Computed values

r²SCAN+rVV10 gives AgI (space group P63mc) an atomic volume of 32 Å^3/atom. Experimentally, AgI (P6mm) has a volume of 34.45 Å³/atom (diffraction).
MACE-MPA-0 (machine-learned potential) predicts that SnPtO4 (space group I41md) has a bulk modulus of 175 GPa.
r²SCAN+rVV10 and r²SCAN predicts that tetragonal MgZnSnSe4 (space group I-4, #82) has an electron polaron coupling constant α of 0.531, a polaronic binding energy of a conduction electron of 15 meV, a polaron mass for electrons of 0.23 mₑ, a hole Fröhlich coupling constant of 1.03, a polaron binding energy for holes of 29 meV and a polaron mass for holes of 0.92 mₑ.
r2SCAN gives MnP-type platinum silicide a minimum platinum–silicon bond distance d_min of 2.42 Å.
PET-OMAD-S (machine-learned potential) gives tetragonal Ga8P7Sb (space group I-42m, #121) ((001)-plane biaxial strain: -1.6%) an atomic volume of 21 Å^3/atom.
r²SCAN+SOC predicts that MnSiN2 (space group Pna21) has an anisotropy constant K of 0.10 MJ/m³ and a magnetocrystalline anisotropy energy of 0.027 meV per magnetic atom.
HSE06 gives YMgPTe (space group Pnma) a theoretical bandgap energy of 0.9 eV.
r²SCAN+rVV10 gives a random alloy of Ti0.256Zr0.744S2 (space group P-3m1) a ΔHf of -1.7 eV atom⁻¹.
HSE06 gives rhombohedral Mg4Pd3Zn (space group R-3m, #166) an elastic constant C33 of 159.9 GPa, an elastic constant C44 of 29.54 GPa, a ν_VRH of 0.328, a longitudinal wave velocity of the polycrystalline aggregate of 4.559 km/s, a transverse sound velocity vt of the polycrystalline aggregate of 2.308 km/s and a Debye temperature (elastic) of 303.6 K.
r2SCAN gives trigonal CuZnPdF6 (space group P-31c, #163) a Cu atomic magnetic moment μ(Cu) of -0.74 μB and a Pd atomic magnetic moment μ(Pd) of 1.41 μB.
r²SCAN+rVV10 gives Hf(0001)/CoPt(101) a work of separation W_sep of 5.15 J/m^2, a shortest film–substrate distance of 2.55 Å and a junction contact potential of -0.37 eV.
r²SCAN+rVV10 with HSE06 band edges gives WS2 monolayer in contact with Al(111) (remark: this method failed a lab check: a barrier's change between two contacts, against spectra) a Schottky barrier height for electrons of 0.527 eV and a Schottky barrier height for holes of 1.539 eV.
r2SCAN gives glassy W–Y–Zr–Al (51 at.% W, 20 at.% Y, 17 at.% Zr and 12 at.% Al) (remark: a learned potential made the glass) a mass per unit volume of 10.6 g/cm3.
HSE06 gives monoclinic Cu3P11 (space group Cm, #8) a theoretical min. direct gap of 1.79 eV and a theoretical electronic band gap Eg with SOC included of 1.39 eV.
r2SCAN gives trigonal Li2PtAl2 (space group P-3m1, #164) an atomic volume of 18 Å^3/atom.
HSE06 predicts that the Zn_Ga-V_Ga associate in GaAs (gallium(III) arsenide) (remark: Zn_Ga–v_Ga(0) can rearrange into a lower defect; the host may rearrange around Zn_Ga–v_Ga(0); the host may rearrange around Zn_Ga–v_Ga(-1); Zn_Ga–v_Ga can rearrange into a lower defect) has a trap level Et − Ev (0/−1) of 0.31 eV and a trap depth Ec − Et (0/−1) of 1.04 eV.
r²SCAN+U predicts that orthorhombic NiW2O6 (space group Pbcn, #60) has a ΔHf of -1.9 eV atom⁻¹.
r2SCAN predicts that orthorhombic Zr2AlSn3 (space group Amm2, #38) has a DOS at the Fermi level of 0.30 per eV per atom.
HSE06 gives ilmenite nickel(II) titanate (space group R-3, #148) (uniaxial ε_[1-100] = +4.5%, ε⊥ = 0) (remark: not the ground state; without LO-TO splitting) a highest optical phonon frequency at Γ of 689 1/cm. As measured, unstrained NiTiO3 (R-3) has a highest zone-centre phonon of 705 cm⁻¹ (powder, Raman spectroscopy).
r2SCAN gives cubic KBaGdWO6 (space group F-43m, #216) a me* (DOS) of 1.6 mₑ, an effective conduction band density of states (300 K) of 5.2e+19 per cm³, an energy separation to the next conduction band of the same spin of 0.24 eV, an absolute energy difference between the majority- and minority-spin conduction band edges of 0.15 eV, a mh* of 3.1 mₑ and a m*_DOS,h of 9.3 mₑ.
r²SCAN with HSE06 band edges predicts that Co on Mg's site in CaMgSi (space group Pnma) has a trap level Et − Ev (0/−1) of 0.10 eV and a trap depth Ec − Et (0/−1) of 0.19 eV.
r2SCAN predicts that orthorhombic Ca2RhCuGa (space group Imm2, #44) (remark: metallic, and in good metals electrons carry most of the heat) has a K/μ of 2.17, a longitudinal elastic wave velocity (vl) of 4.56 km/s, a vt of 2.44 km/s, an average acoustic velocity of 2.72 km/s, a ΘD of 296 K and a minimal lattice thermal conductivity (k_min) of 0.70 W/m·K.
an index that was given by hand gives Tl2PbO4 (space group Fd-3m) (gap: HSE06, wavelength: 193, period: 100, width: 30, height: 150) (remark: with an index that was given by hand) an extinction ratio of the wire grid at 193 nm of 30.6 dB, a WGP transmittance at 193 nm of 26 %, a thin-film refractive index (n) at λ = 193 nm of 2.63 and an optical constant k of the film at 193 nm of 1.90.
LDA gives 2H-YCuO2 (space group P63/mmc) an atomic volume of 15 Å^3/atom.